Simulation summary

At the r²SCAN level, ringwoodite (dimagnesium silicate) shows an atomic volume of 9.4 Å³ per atom. Experimentally, it has a volume of 9.36 Å³/atom (diffraction).
According to GGA-PBEsol, ZrCo2Sn (I4/mmm) has an atomic volume of 14.9 Å³ per atom. When ZrCo2Sn (Fm-3m) is measured, the volume is 15.13 Å³/atom (diffraction).
According to HSE, YAg3PdO4 (Cmce) has an atomic volume of 14.7 Å³ per atom.
At the r²SCAN level, Co8Pd (I4/mmm, #139) shows an atomic volume of 11.4 Å³ per atom.